Calculated properties

Crystal, Symmetry, Theory, Remark, Result, measured
sodium tetrahydridogallate, Cmcm, r²SCAN, -, E_f -0.16 eV/atom, -
LiBrO₃·H₂O, Cm, rev-vdW-DF2, -, magnetic moment 0.00 μB/atom, -
Ta, Im-3m, PBEsol, -, "electronic density of states near the Fermi level (within about 0.4 eV) 1.274 states/eV per atom; Drude ħω_p (rms average over x, y and z) 9.093 eV; direction-averaged ρλ 4.132 10⁻¹⁶ Ω m²", "plasma energy 7.2 eV (295 K, Drude fit)"
rhombohedral germanium(II) selenide, -, r²SCAN, doubtful, hole effective mass (harmonic mean over directions) 0.213 m0, -